crystal  symmetry  system  functional  remark  result  experiment
Ag3In(PO4)2  C2/m  -  r2SCAN  -  calculated energy band gap 1.77 eV  -
Y4Sb2PS  P2/m  -  r²SCAN+rVV10  -  imaginary part of the interband dielectric function at 3 eV 11; imaginary part of the interband dielectric function at 5 eV 8.1  -
hexagonal YbCdGe  P-62m  free holes  r²SCAN+SOC  The undoped crystal's own electrons and holes change the coefficient by 10 μV/K or more up to 10²¹ per cm³ at 300 K, up to 10²¹ at 600 K and up to 10²¹ at 900 K, and the second set's often at heavier doping and lower temperature too. Those values, of which some even have their sign reversed, hang on the overlap, and on giving electrons and holes the same relaxation time. r2SCAN can close a real gap  Seebeck coefficient (1e+18 cm⁻³ doping, 900 K) -101 μV K⁻¹; Seebeck coefficient (1e+19 cm⁻³ doping, 900 K) -101 μV K⁻¹; Seebeck coefficient (1e+20 cm⁻³ doping, 900 K) -102 μV K⁻¹; Seebeck coefficient (1e+21 cm⁻³ doping, 900 K) -111 μV K⁻¹  -
trigonal FeRhIr  P3m1  -  r2SCAN  -  stiffness matrix element C11 438 GPa; stiffness matrix element C12 141 GPa; stiffness matrix element C13 162 GPa; stiffness matrix element C33 467 GPa; stiffness matrix element C44 84.7 GPa; stiffness matrix element C14 -39.7 GPa  -
orthorhombic ordered InAs₀.₂₅P₀.₇₅  Amm2  -  r2SCAN  -  mass per unit volume 4.93 g/cm3; formation energy with respect to competing phases 5 meV per atom; atomisation energy per atom 3.20 eV per atom  -
NbPd2Ag  P4/mmm  -  r2SCAN  -  electronic density of states at the Fermi level N(E_F) 0.56 per eV per atom  -
monoclinic Pd₅Cu₂Zn₂  Cm  -  r2SCAN  -  Pd 4d PDOS at E_F (states/eV/Pd atom) 0.28; Cu 3d PDOS at E_F (states/eV/Cu atom) 0.10; Zn 3d PDOS at E_F (states/eV/Zn atom) 0.005  -
spinel CdCr₂S₄  Fd-3m  -  r2SCAN  -  spin splitting between the valence band edges 0.12 eV; spin splitting between the conduction band edges 0.26 eV  -
monoclinic CaGa₂O₄  P2₁/m  at the lattice parameters of CaAl₂O₄  HSE06  -  calculated minimum vertical band gap 5.929 eV  -
monoclinic La₅Ru₂  C2/c  -  r2SCAN  metallic, and in good metals electrons carry most of the heat  Wiedemann–Franz electronic thermal conductivity at 300 K 2.6 W/(m K); B/G ratio 2.82; longitudinal wave speed c_L 2.88 km s⁻¹; transverse elastic wave velocity v_t 1.41 km s⁻¹; mean sound speed 1.59 km s⁻¹; Debye temperature 152 K; lower limit of lattice thermal conductivity 0.33 W/(m K)  -
low-temperature covellite (CuS)  -  -  r²SCAN+rVV10, from the optical spectrum  -  plasma frequency of the Drude term 3.46 eV  CuS (P63/mmc): plasma energy 4.5 eV (nanostructure, Drude fit)
rhombohedral Cs₄CdSb₂  R-3m  -  HSE06  -  calculated minimum direct band gap 1.60 eV; calculated energy gap including spin-orbit interaction 1.33 eV; calculated spin-orbit-corrected direct band-gap energy 1.43 eV  -